## HIrS2 [P3m1, #156]
HSE06 results
V/N: 16 Å³ per atom

## InCrF4 [C2/m, #12]
HSE06 results
maximum absolute local magnetic moment on Cr (atomic-sphere integration): 2.41 μB

## glassy Ge–P–Te–Se (20 at.% Ge, 10 at.% P, 18 at.% Te and 52 at.% Se)
r2SCAN+rVV10 results
remark: a learned potential made the glass
site-averaged Ge Born charge: 2.42 e
site-averaged P Born charge: 0.92 e
site-averaged Se Born charge: -1.15 e
site-averaged Te Born charge: 0.20 e

## RuNiGaAl [Pmmm, #47]
BEEF-vdW results
formation energy per atom: -0.6 eV per atom

## Cs2SbHCl6 [Cm, #8]
r2SCAN+rVV10 results
energy above hull (E_hull): 12 meV atom⁻¹
atomisation energy per atom: 3.02 eV per atom
density: 3.41 g cm⁻³
formation enthalpy with spin-orbit coupling: -1.560 eV per atom

## ordered Hf0.5Ti0.5As [P-6m2, #187]
r2SCAN results
V/N: 19 Å³ per atom

## CsNa2Cu3P2 [R-3m, #166]
r2SCAN results
electric field gradient (EFG) V_zz at phosphorus nuclei: -0.021 ×10²¹ V/m²
EFG asymmetry parameter η at the P site: 0.00

## Sc3GaO [Pm-3m, #221]
HSE06 results
density of states within about 0.2 eV of the Fermi energy: 0.479 states/eV per atom

## Ba2TeI [R-3m, #166]
r2SCAN+rVV10 results
electronic density of states N(E_F) with SO coupling: 0.45 per eV per atom

## AgNO3 [R-3c, #167]
HSE06 results
minimum optical phonon frequency ω_min at the Γ point (imaginary modes negative): 19.25 cm-1

## Sr2TeAt2 [P-3m1]
r2SCAN shifted to the HSE06 gap+SOC results
lowest photon energy with direct absorption coefficient α_dir ≥ 1 μm⁻¹: 3.15 eV
theoretical E_onset − E_g: 0.52 eV
lowest photon energy with direct absorption coefficient α_dir ≥ 10 μm⁻¹: 3.36 eV
direct absorption coefficient at 589 nm: 0.00 per μm
photovoltaic efficiency limit of a 0.5 μm film from direct optical transitions: 2.7 %

## TaNbMoAl [P4mm, #99]
AM05 results
density of states within about 0.2 eV of the Fermi energy: 0.644 states/eV per atom
average Fermi velocity: 3.464 10⁵ m/s

## ordered Ta2.5Nb2.5Ir [C2/m, #12]
r2SCAN results
d_NN(Nb–Ir): 2.78 angstrom
d_NN(Ta–Ir): 2.79 angstrom
distance between nearest niobium atoms: 2.80 angstrom
d_NN(Ta–Nb): 2.80 angstrom

## Y9Mg4Ir [P63/mmc, #194]
r2SCAN results
mean atoms-in-molecules (AIM) basin volume for Mg: 30.5 Å3
mean atoms-in-molecules (AIM) basin volume for Ir: 40.0 Å3

## cubic LaH2 (111)/hexagonal BN (0001) interface
r2SCAN+rVV10 results
remark: this method failed a lab check: work of separation
work of separation: 0.34 J/m2

## RbNpSn2Br8 [P2/m]
r2SCAN+rVV10 shifted to the HSE06 gap results
lowest photon energy with direct absorption coefficient α_dir ≥ 1 μm⁻¹: 2.93 eV
theoretical E_onset − E_g: 0.23 eV
lowest photon energy with direct absorption coefficient α_dir ≥ 10 μm⁻¹: 4.41 eV
direct absorption coefficient at 589 nm: 0.00 per μm
photovoltaic efficiency limit of a 0.5 μm film from direct optical transitions: 5.0 %

## LaCuMgS3 [P21/m], (101) surface, ending in S over Mg, from the bulk band edges
r2SCAN results
CBM depth below vacuum: 4.1 eV

## glassy Mg0.46Si0.29Al0.14Ta0.11Ox
a learned potential results
density: 3.553 g cm⁻³
number density n: 80.122 atoms/nm³
average cation coordination: 4.635

## Sr3Sc2O6 [I4/mmm, #139], nitrogen on the oxygen site, site 4e at 0 0 0.3
r2SCAN with HSE06 band edges results
remark: further charges may be stable
emission FWHM at 300 K for electron capture in charge state 0: 0.64 eV

## TaPt3 [Fmmm, #69]
r2SCAN results
V/N: 16 Å³ per atom
experimental value: TaPt3 (Pmmn): volume = 15.39 Å³/atom (diffraction)

## CuFeCrSe4 [P4122, #91]
r2SCAN results
Cu-3d N(E_F) per eV per Cu atom: 0.13
Fe-3d N(E_F) per eV per Fe atom: 0.40
Cr-3d N(E_F) per eV per Cr atom: 0.083
Se-4p N(E_F) per eV per Se atom: 0.20

## BaBe(PO4)F [Cc]
HSE06 results
theoretical minimum direct band gap: 8.35 eV
theoretical E_gap with SO coupling: 8.11 eV

## RbNaPa2S5 [I4/mcm, #140]
r2SCAN+rVV10 results
formation energy per atom: -1.8 eV per atom

## B1 CsF, on the r2SCAN structure
G0W0 from r2SCAN results
theoretical minimum direct band gap: 9.38 eV

## ScNi2Sb2 [P4/nmm, #129]
r2SCAN results
density of states at the Fermi level: 0.48 per eV per atom

## CaNi5Sb3 [Cmcm, #63]
r2SCAN results
electric field gradient (EFG) V_zz at calcium nuclei: 0.56 ×10²¹ V/m²
EFG asymmetry parameter η at the Ca site: 0.50
absolute value of eQV_zz/h at the calcium nucleus: 0.554 MHz
highest nuclear quadrupole resonance frequency of calcium: 0.116 MHz

## HfSiO4 [I41/amd, #141], aluminum on the hafnium site
r2SCAN with HSE06 band edges results
emission FWHM at 300 K for electron capture in charge state 0: 0.74 eV

## FeCo1−xSix (x = 0.767) [Pm-3m, #221], statistically disordered mixed crystal
r2SCAN results
average sphere-integrated spin moment magnitude per Fe atom: 0.87 μB
average sphere-integrated spin moment magnitude per Co atom: 2.14 μB

## MgMn5Rh6 [Immm]
r2SCAN results
occupation n_3d per Mn atom: 5.5
occupied Mn 3d band center relative to the Fermi level: -2.78 eV
occupation n_4d per Rh atom: 8.5
occupied Rh 4d band center relative to the Fermi level: -2.51 eV

## SmSI [R-3m, #166], at 300 K
r2SCAN+rVV10 results
median phonon mean free path for heat conduction: 20 nm
κ-weighted median phonon speed: 1.5 km s⁻¹
median lifetime of the phonons responsible for heat conduction: 12 ps

## LaMo2O7F [P2/c, #13]
HSE06 results
theoretical electronic band gap: 4.6 eV

## Ni (111) on TiSi2 (010) (C49 structure)
r2SCAN+rVV10 results
remark: this method failed its lab check
work of separation: 4.07 J/m2
work of adhesion (capped at twice the metal surface energy): 4.07 J/m2
equilibrium contact angle: 50 °